r²SCAN predicts that Sc5Pd4Ga (space group P4/mmm) has an E above hull of 2 meV atom⁻¹, a cohesive energy Ec of 4.80 eV per atom, a Fermi-level density of states of 0.60 per eV per atom, an unenhanced Sommerfeld coefficient γ of 14.2 mJ/(mol K²) and a crystal density of 6.63 g/cm^3.
r²SCAN gives Ga2S3 (space group Imm2) a lowest Γ-point phonon frequency excluding acoustic modes (imaginary reported as negative) of 85.29 cm⁻¹, an average linear thermal expansion coefficient at 300 K of 8.482 10⁻⁶/K, a mean Gruneisen parameter ⟨γ⟩ (300 K) of 0.554, a heat capacity Cp at 300 K of 111.00 J/(mol K) and a S_298.15 of 140.70 J/(mol K). In the lab, Ga2S3 (Cc) shows a heat capacity of 25 cal/(mol K) (298 K) and a standard entropy of 139.8 J/(mol K) (298 K).
PBEsol+DMFT predicts that Fe2Si (space group P-62m, #189) (at a pressure of 1.5 GPa) has an electronic specific-heat coefficient γ of 40.62 mJ/(mol K²).
GGA-PBEsol predicts that CaWO4 (space group P2/c) has a lowest Γ-point phonon frequency excluding acoustic modes (imaginary reported as negative) of 79.85 cm⁻¹, an average linear thermal expansion coefficient at 300 K of 7.260 10⁻⁶/K, a mean Gruneisen parameter ⟨γ⟩ (300 K) of 0.634, a heat capacity Cp at 300 K of 113.28 J/(mol K) and a S_298.15 of 122.16 J/(mol K). Measurements on CaWO4 (I41/a) find a heat capacity of 27.9 cal/(mol K) (292 to 322 K, mean over range). Measurements on CaWO4 (scheelite, I41/a) find a linear thermal expansion coefficient of 14.1 10⁻⁶/K (polycrystal, 298 to 1123 K, dilatometry) and a standard entropy of 126.4 J/(mol K) (298.15 K). Measurements on CaWO4 (tetragonal, I41/a) find a Grüneisen parameter of 1.177 (293 K, Hill average of measured adiabatic single-crystal elastic constants).
r²SCAN predicts that Fe (space group Fm-3m) (at 7.5 GPa) (remark: doubtful) has an average linear thermal expansion coefficient at 300 K of 8.119 10⁻⁶/K, a mean Gruneisen parameter ⟨γ⟩ (300 K) of 2.103, a heat capacity Cp at 300 K of 24.02 J/(mol K) and a S_298.15 of 25.58 J/(mol K). In experiments on Fe (bcc (alpha), Im-3m) at ambient pressure, the linear thermal expansion coefficient is 11.7 10⁻⁶/K (298 K). In experiments on Fe (bcc, Im-3m) at ambient pressure, the Grüneisen parameter is 1.6. In experiments on Fe (phase not stated) at ambient pressure, the heat capacity is 25.1 J/(mol K) (mean specific heat). In experiments on Fe (α, Im-3m) at ambient pressure, the standard entropy is 27.28 J/(mol K) (298.15 K).
r²SCAN gives AgCu2TeS (space group P21/m) an E above hull of 65 meV atom⁻¹, a cohesive energy Ec of 3.29 eV per atom, a Fermi-level density of states of 0.49 per eV per atom, an unenhanced Sommerfeld coefficient γ of 5.80 mJ/(mol K²), a crystal density of 6.84 g/cm^3 and a spin-orbit-corrected formation energy per atom of -0.116 eV per atom.
r²SCAN predicts that La3CdAlS7 (space group P63) has a molar heat capacity at constant volume at 50 K of 82 J/(mol K), a molar heat capacity at constant volume at 100 K of 174 J/(mol K), a molar heat capacity at constant volume at 200 K of 251 J/(mol K), a molar heat capacity at constant volume at 298 K of 275 J/(mol K), a molar heat capacity at constant volume at 600 K of 293 J/(mol K) and a molar heat capacity at constant volume at 1000 K of 296 J/(mol K).
PBEsol+DMFT gives Zr3Ti3MgSe2 (space group P-62m, #189) an electronic specific-heat coefficient γ of 9.612 mJ/(mol K²).
r²SCAN gives RbZn2(BO3)Br2 (space group R32, #155) a vibrational entropy S_vib at T = 50 K of 54.9 J/(mol K), a vibrational entropy S_vib at T = 100 K of 119.7 J/(mol K), a vibrational entropy S_vib at T = 200 K of 214.2 J/(mol K), a vibrational entropy S_vib at T = 298 K of 279.9 J/(mol K), a vibrational entropy S_vib at T = 600 K of 413.1 J/(mol K) and a vibrational entropy S_vib at T = 1000 K of 521.1 J/(mol K).
r²SCAN gives cubic Zr2C (space group Fd-3m) a molar heat capacity at constant volume at 50 K of 9.3 J/(mol K), a molar heat capacity at constant volume at 100 K of 29.7 J/(mol K), a molar heat capacity at constant volume at 200 K of 51.0 J/(mol K), a molar heat capacity at constant volume at 298 K of 60.9 J/(mol K), a molar heat capacity at constant volume at 600 K of 70.8 J/(mol K) and a molar heat capacity at constant volume at 1000 K of 73.2 J/(mol K).
r²SCAN predicts that Ti2Pt9Zn (space group P4/mmm, #123) has an E above hull of 0.0 meV atom⁻¹, a cohesive energy Ec of 5.95 eV per atom, a Fermi-level density of states of 0.54 per eV per atom, an unenhanced Sommerfeld coefficient γ of 15.4 mJ/(mol K²), a crystal density of 17.76 g/cm^3 and a spin-orbit-corrected formation energy per atom of -0.763 eV per atom.
r²SCAN gives W-Ta-Si amorphous alloy (21 at.% Ta and 11 at.% Si, balance W) (remark: a learned potential made the glass) a DOS(EF) of 0.62 per eV per atom and an unrenormalized Sommerfeld coefficient γ of 1.8 ×10⁻⁴ k_B/K per atom.
PBEsol+DMFT gives the (10-10) Ta2NbP3 surface (space group R32, #155) (film thickness 4.9 Å) an electronic specific-heat coefficient γ of 11.340 mJ/(mol K²).
r²SCAN gives Ti4CoGa3 (space group P4/mmm, #123) an E above hull of 61 meV atom⁻¹, a cohesive energy Ec of 4.45 eV per atom, a Fermi-level density of states of 0.64 per eV per atom, an unenhanced Sommerfeld coefficient γ of 12.00 mJ/(mol K²) and a crystal density of 6.39 g/cm^3.
r²SCAN predicts that PaPuGa6 (space group P-6m2) has an E above hull of 0.0 meV atom⁻¹, a cohesive energy Ec of 3.77 eV per atom, a Fermi-level density of states of 0.56 per eV per atom, an unenhanced Sommerfeld coefficient γ of 10.56 mJ/(mol K²), a crystal density of 9.61 g/cm^3 and a spin-orbit-corrected formation energy per atom of -0.439 eV per atom.
r²SCAN predicts that Mg2Pt3Ge (space group R-3m, #166) has an E above hull of 31 meV atom⁻¹, a cohesive energy Ec of 4.80 eV per atom, a Fermi-level density of states of 0.27 per eV per atom, an unenhanced Sommerfeld coefficient γ of 3.78 mJ/(mol K²), a crystal density of 11.78 g/cm^3 and a spin-orbit-corrected formation energy per atom of -0.717 eV per atom.
GGA-PBEsol predicts that rock-salt ZnO (space group Fm-3m) has an average linear thermal expansion coefficient at 300 K of 13.78 10⁻⁶/K, a mean Gruneisen parameter ⟨γ⟩ (300 K) of 2.117, a heat capacity Cp at 300 K of 44.22 J/(mol K) and a S_298.15 of 48.08 J/(mol K). Measurements on ZnO (Fm-3m) find a linear thermal expansion coefficient of 15.9 10⁻⁶/K (nanostructure, 298 K, X-ray powder diffraction). Measurements on ZnO (zincite, P63mc) find a Grüneisen parameter of 0.814 (298 K), a heat capacity of 40.25 J/(mol K) (298 K) and a standard entropy of 43.64 J/(mol K) (298 K).
PBEsol+DMFT gives TiPtTe4 (space group P2/m) an electronic specific-heat coefficient γ of 10.758 mJ/(mol K²).
r²SCAN+rVV10 gives ordered W0.875Mo0.125Se2 (space group P-6m2, #187) a molar heat capacity at constant volume at 50 K of 15.9 J/(mol K), a molar heat capacity at constant volume at 100 K of 41.4 J/(mol K), a molar heat capacity at constant volume at 200 K of 63.0 J/(mol K), a molar heat capacity at constant volume at 298 K of 69.0 J/(mol K), a molar heat capacity at constant volume at 600 K of 73.5 J/(mol K) and a molar heat capacity at constant volume at 1000 K of 74.4 J/(mol K).
r²SCAN predicts that ThRhGa (space group P-62m) has a molar heat capacity at constant volume at 50 K of 34.5 J/(mol K), a molar heat capacity at constant volume at 100 K of 59.1 J/(mol K), a molar heat capacity at constant volume at 200 K of 70.2 J/(mol K), a molar heat capacity at constant volume at 298 K of 72.6 J/(mol K), a molar heat capacity at constant volume at 600 K of 74.4 J/(mol K) and a molar heat capacity at constant volume at 1000 K of 74.7 J/(mol K).
r²SCAN predicts that Ca2AgAu (space group Amm2, #38) has an E above hull of 0.0 meV atom⁻¹, a cohesive energy Ec of 3.20 eV per atom, a Fermi-level density of states of 0.63 per eV per atom, an unenhanced Sommerfeld coefficient γ of 5.92 mJ/(mol K²), a crystal density of 6.17 g/cm^3 and a spin-orbit-corrected formation energy per atom of -0.587 eV per atom.
r²SCAN predicts that PdSn4 with Ni on 2 of 4 Pd sites has a reaction volume change ΔV/V0 (elements → compound) of -4.66 %, a ΔfH of -0.176 eV/atom and a ΔE vs. competing phases of 0.0073 eV/atom.
r²SCAN predicts that HfCoNiIn (space group F-43m, #216) has an E above hull of 0.0 meV atom⁻¹, a cohesive energy Ec of 4.91 eV per atom, a Fermi-level density of states of 0.24 per eV per atom, an unenhanced Sommerfeld coefficient γ of 2.32 mJ/(mol K²), a crystal density of 11.13 g/cm^3 and a spin-orbit-corrected formation energy per atom of -0.378 eV per atom.
r²SCAN gives Na2TaVSe4 (space group P-6m2, #187) an E above hull of 49 meV atom⁻¹, a cohesive energy Ec of 4.20 eV per atom, a Fermi-level density of states of 0.17 per eV per atom, an unenhanced Sommerfeld coefficient γ of 3.28 mJ/(mol K²), a crystal density of 6.10 g/cm^3 and a spin-orbit-corrected formation energy per atom of -1.085 eV per atom.